Computed values

DFT-r2SCAN predicts that ordered In0.2Ga0.4Al0.4N (space group R3m) (remark: without LO-TO splitting) has a top optical phonon of 800 cm-1.
DFT-r2SCAN predicts that CrW2Si2C5 (space group P3m1) (remark: without LO-TO splitting) has a top optical phonon of 787 cm-1.
r2SCAN+D3(BJ) gives C6H3I3 (space group P212121) (at 3 GPa) (remark: without LO-TO splitting) a top optical phonon of 3200 cm-1.
rVV10 gives GeInSbSe (space group P3m1) (on the lattice of GeGaSbSe) (remark: without LO-TO splitting) a top optical phonon of 252 cm-1.
DFT-PBEsol gives MgCd7SSe7 (space group P3m1) (-1% biaxial strain in the (0001) plane) (remark: without LO-TO splitting) a top optical phonon of 304 cm-1.
r2SCAN+rVV10 gives Pb2PdBr6 (space group P21/c) (remark: without LO-TO splitting) a top optical phonon of 247 cm-1.
DFT-PBEsol gives CaMg2Sb2 (space group P-3m1) (at 4 GPa) (remark: without LO-TO splitting) a top optical phonon of 265 cm-1.
CHGNet 0.3.0+D3(BJ) (machine-learned potential) predicts that C6H4Br2O2Se (space group Pc) (at 1.5 GPa) (remark: without LO-TO splitting) has a top optical phonon of 3003 cm-1.
DFT-PBEsol gives CdSc2Se4 (space group P-42m) (on the lattice of CdGa2Se4) (remark: without LO-TO splitting) a top optical phonon of 322 cm-1.
EAM (force field) predicts that Pd2Cu (space group I4/mmm) (on the lattice of Au2Cu) (remark: without LO-TO splitting) has a top optical phonon of 162 cm-1.
DFT-r2SCAN predicts that Mg2Zn3SeS4 (space group I-4m2) (remark: without LO-TO splitting) has a top optical phonon of 401 cm-1.
DFT-HSE06 gives indium sesquioxide (space group P63/mmc) (at 6 GPa) (remark: without LO-TO splitting) a top optical phonon of 650 cm-1. When In2O3 (Ia-3) is measured, the highest zone-centre phonon is 636 cm⁻¹ (at 10 K, by Raman spectroscopy, on a single crystal).